Ce2YN3 (Immm, orthorhombic); DFT (r2SCAN); formation enthalpy -1.77 eV/atom
Y6CrGe (C2/m, monoclinic); DFT (r2SCAN); formation enthalpy -0.24 eV/atom
TiMo3CN (Imm2, orthorhombic); rev-vdW-DF2 (remark: doubtful: it includes the strain energy of another functional's geometry); formation enthalpy -0.51 eV/atom
FeCuSb6 (C2/m, monoclinic); DFT (r2SCAN); formation enthalpy 0.06 eV/atom
BiSeI (C2/m); r2SCAN+D3(BJ); formation enthalpy -0.60 eV/atom [experiment: BiSeI (Pnma): formation enthalpy -102.7 kJ/mol (powder, 298 K, EMF of concentration cells)]
SrRu3O12 (R3c, rhombohedral); DFT (r2SCAN); formation enthalpy -1.04 eV/atom
Al2CrO5 (C2/c, monoclinic); r2SCAN+U; formation enthalpy -2.85 eV/atom
PtSn2S3Se3 (P3m1, trigonal); rVV10; formation enthalpy -0.38 eV/atom